Calculated properties

1. triclinic C8H20Cl2CoN4O4 (space group P-1, triclinic): r2SCAN+rVV10 convex hull distance ΔE_hull 333 meV atom⁻¹, E_coh per atom 4.03 eV atom⁻¹, mass density 1.63 g/cm^3
2. β-AuSe, +1.5% [001] uniaxial strain: HSE06+D3(BJ) average volume per atom 22 Å³/atom [measured: unstrained AuSe (C2/m): volume 23.02 Å³/atom (diffraction)]
3. tetragonal Al3FeMn2 (space group P4/mmm, tetragonal), (001) face, terminated by Al over Fe: r2SCAN meta-GGA WF 4.4 eV
4. hexagonal AuScSi (space group P-6m2, hexagonal), electrons as charge carriers: r2SCAN+SOC (remark: The undoped crystal's own electrons and holes change the coefficient by 10 μV/K or more up to 10²¹ per cm³ at 300 K, up to 10²¹ at 600 K and up to 10²¹ at 900 K, and the second set's often at heavier doping and lower temperature too. Those values, of which some even have their sign reversed, hang on the overlap, and on giving electrons and holes the same relaxation time. r2SCAN can close a real gap. HSE06 gives these bands no gap) thermoelectric power at 300 K and a carrier density of 1e+18 cm⁻³ -4 μV/K, thermoelectric power at 300 K and a carrier density of 1e+19 cm⁻³ -4 μV/K, thermoelectric power at 300 K and a carrier density of 1e+20 cm⁻³ -7 μV/K, thermoelectric power at 300 K and a carrier density of 1e+21 cm⁻³ -28 μV/K